## tetragonal LiIn₂PS₂ [I4̄m2, No. 119]
hybrid DFT (HSE06) results
computed band gap: 2.16 eV

## orthorhombic Y₃ScO₆ [Cmc2₁, No. 36]
DFT (r2SCAN) results
remark: without LO-TO splitting
maximum zone-center phonon frequency (no LO-TO splitting): 651 1/cm

## hexagonal LaRh₆Ge₃As [P6̄m2, No. 187]
DFT (r2SCAN) results
number of 4p electrons per arsenic atom in filled states: 3.3
arsenic 4p band centre (filled states only, Fermi level at zero): -5.64 eV

## monoclinic Hg₂GaTe₃I [P2₁, No. 4], temperature: 300
r2SCAN+rVV10 results
κL along the highest-κ direction at 300 K (r2SCAN, BTE): 0.67 W/m·K
mean κ_lat at 300 K with no phonon–isotope scattering (r2SCAN phonon BTE): 0.55 W/m·K
4ph scattering rate Γ_4ph normalised by the total rate for heat-carrying modes at 300 K (BTE with r2SCAN force constants): 20.0 %
Λ50 at 300 K (phonon BTE, r2SCAN): 36.0 nm
lattice thermal conductivity κa at 300 K from r2SCAN BTE calculations: 0.55 W/m·K
BTE-calculated b-direction phonon thermal conductivity κph at 300 K in r2SCAN: 0.47 W/m·K

## ScCoC2 [P4/nmm]
DFT (r2SCAN) results
shear modulus μ: 115 GPa
Young's modulus (Y): 292 GPa
ν: 0.27
mass density: 5.31 g/cm³
incompressibility K: 216 GPa
universal anisotropy index A^U: 0.60

## orthorhombic GeRuS [Pmn2₁, No. 31]
r2SCAN+SOC results
remark: The undoped crystal's own electrons and holes change the coefficient by 10 μV/K or more up to 10¹⁸ per cm³ at 600 K and up to 10¹⁹ at 900 K, and the second set's often at heavier doping and lower temperature too. Those values, of which some even have their sign reversed, hang on the gap, and on giving electrons and holes the same relaxation time. r2SCAN usually makes a gap too narrow. HSE06 gives these bands a gap of 1.34 eV
intrinsic a-axis conductivity normalised by the relaxation time τ at 600 K: 0.0075 ×10¹⁸ per Ω m s
intrinsic a-axis conductivity normalised by the relaxation time τ at 900 K: 0.16 ×10¹⁸ per Ω m s
intrinsic electrical conductivity in the b direction divided by the relaxation time at 600 K: 0.0056 ×10¹⁸ per Ω m s
intrinsic electrical conductivity in the b direction divided by the relaxation time at 900 K: 0.11 ×10¹⁸ per Ω m s
c-axis electrical conductivity per relaxation time σ/τ of the undoped material at 600 K: 0.010 ×10¹⁸ per Ω m s
c-axis electrical conductivity per relaxation time σ/τ of the undoped material at 900 K: 0.18 ×10¹⁸ per Ω m s

## La2Co2Te [P63/mmc]
r2SCAN+SOC results
cobalt orbital moment m_orb for S ∥ c: 0.075 μ_B
cobalt orbital moment m_orb for S ∥ a: 0.071 μ_B

## trigonal HfZrO [P3m1, No. 156]
DFT (r2SCAN) results
ε″ (interband, 0.5 eV): 16
ε″ (interband, 0.75 eV): 15
ε″ (interband, 1 eV): 18
ε″ (interband, 1.25 eV): 17
ε″ (interband, 1.5 eV): 18
ε″ (interband, 2 eV): 16

## cubic Ag₃TaTe₄ [P4̄3m, No. 215]
PET-OMat-S (machine-learned potential) results
lowest optical-branch frequency at the BZ center (negative for an imaginary mode): 35.62 1/cm
direction-averaged lattice contribution to the thermal conductivity at 300 K: 2.021 W/m·K
direction-averaged lattice contribution to the thermal conductivity at 300 K with every element isotopically pure: 2.029 W/m·K

## Cmcm Sr2Ta2O7(010) on Pnma SnS(100)
r2SCAN+rVV10 with HSE06 band edges results
band offset VBM(Sr₂Ta₂O₇) − VBM(SnS): -2.88 eV
band offset CBM(Sr₂Ta₂O₇) − CBM(SnS): 0.248 eV

## LaAuIn2 [Cmcm]
DFT (r2SCAN) results
unscreened plasma frequency: 3.20 eV
root-mean-square Fermi velocity: 4.66 ×10⁵ m/s
ρ·λ: 26.6 ×10⁻¹⁶ Ω m²
ħω_p,min: 3.01 eV
maximum plasma frequency: 3.51 eV
best-axis ρλ: 23.6 ×10⁻¹⁶ Ω m²

## orthorhombic Ti₂Pd₂Pt [Cmcm, No. 63]
DFT (r2SCAN) results
mass density: 10.89 g/cm³
formation energy ΔEcp relative to the most competing phases: 2 meV/atom
E_coh: 5.44 eV per atom
total density of states (TDOS) at EF: 0.60 per eV per atom

## monoclinic KLi₂RhF₆ [C2/c, No. 15]
DFT (r2SCAN) results
average QTAIM charge of K: 0.91 e
average QTAIM charge of Li: 0.92 e
average QTAIM charge of Rh: 1.66 e
average QTAIM charge of F: -0.73 e

## C16H8Br4I3S12 [P-1]
r2SCAN+rVV10 results
volume per atom: 17.6 A^3/atom
expt.: volume 18.14 Å³/atom (293 K, diffraction)

## tetragonal Tl₂SnTe₅ [I4/mcm, No. 140]
r2SCAN+rVV10 results
color coordinate L*: 73
colour parameter a*: -1
CIELAB b* (+ yellow, − blue): 0.00
CIELAB chroma C*: 1

## Cd2SeS [P-4m2], holes
r2SCAN+SOC results
thermopower S with 1e+18 carriers/cm³ at 900 K: 712 uV/K
thermopower S with 1e+19 carriers/cm³ at 900 K: 517 uV/K
thermopower S with 1e+20 carriers/cm³ at 900 K: 324 uV/K
thermopower S with 1e+21 carriers/cm³ at 900 K: 159 uV/K

## monoclinic FeRh₂ [Cm, No. 8]
DFT (r2SCAN) results
iron 3d density of states at the Fermi energy per eV per iron atom: 0.45
rhodium 4d density of states at the Fermi energy per eV per rhodium atom: 0.83

## orthorhombic Mg₂ZnO₃(0 1 0) [Ama2, No. 40], 11.9 Å film
SevenNet-0 (machine-learned potential) results
surface energy: 0.77 J/m2

## eta-AuSn4 [Ccce], dilute Sb solute
DFT (r2SCAN) results
remark: it replaces Sn; with a chemical potential of 0.0 eV for the replaced atom
impurity solution energy relative to its pure element: 0.16 eV

## rhombohedral Ba₃YMnS₆(112̄0) [R3̄c, No. 167], terminated by 2 Ba, with 2 S beneath
r2SCAN+rVV10 results
workfunction: 3.21 eV

## tetragonal CoNiAg₄ [P4/mmm, No. 123]
TM results
net magnetization: 0.33 μ_B/atom

## tetragonal Ta₃B₂ [P4/mbm, No. 127]
SG4 results
volume per atom: 12.4 A^3/atom

## Ca2ScOsO6 [P21/c], (100) surface, on: cation
DFT (r2SCAN) results
energy of adsorption of CO at a metal or metalloid ion site: -1.63 eV

## tetragonal YBiOSe₂ [P4/nmm, No. 129]
r2SCAN+rVV10 results
shear modulus μ: 25.5 GPa
Young's modulus (Y): 67.9 GPa
ν: 0.33
mass density: 6.71 g/cm³
incompressibility K: 62.7 GPa
universal anisotropy index A^U: 5.7

## orthorhombic LaAuOSe [Cmme, No. 67]
DFT (r2SCAN) results
strongest infrared line wavenumber: 425 1/cm
IR intensity of the most intense mode: 855 km/mol
total infrared intensity: 2725 km/mol
wavenumber of the highest-lying longitudinal polar phonon: 514 1/cm

## trigonal Mo₄Al₃Ge₅ [P3₂12, No. 153]
DFT (r2SCAN) results
E_form: -0.23 eV per atom

## monoclinic Ag₅In₂F₁₂ [C2/m, No. 12]
DFT (r2SCAN) results
number of 2p electrons per fluorine atom in filled states: 5.6
VBM-referenced center of mass of the occupied F 2p partial DOS: -3.79 eV

## Sr2Mg3H10 [C2/m]
DFT (r2SCAN) results
46 component of the elastic stiffness tensor in Voigt notation: 2.1 GPa

## barite (barium sulphate), H interstitial (Hᵢ), in the growth that favours it most
r2SCAN with HSE06 band edges results
formation energy with the Fermi level at midgap: 2.11 eV

## monoclinic HoTaO₄ (holmium orthotantalate) [C2/c, No. 15], F at the O position (FO), site 8f at 0.16 0.29 0.66
r2SCAN with HSE06 band edges results
spectral width of the emission at T = 300 K (h⁺ capture, initial q = 0): 0.68 eV

## orthorhombic ordered AlAs₀.₂Sb₀.₈ [Imm2, No. 44], at 0.5 GPa
DFT (PBEsol) results
lowest optical-branch frequency at the BZ center (negative for an imaginary mode): 53.22 1/cm
direction-averaged lattice contribution to the thermal conductivity at 300 K: 24.72 W/m·K
direction-averaged lattice contribution to the thermal conductivity at 300 K with every element isotopically pure: 25.05 W/m·K

## double perovskite LiSm₂OsO₆
DFT (r2SCAN) results
electron effective mass me* at 21° to [101]: 2.5 m0
me* along b: 4.4 m0
electron effective mass me* at 14° to [101̄]: 5.9 m0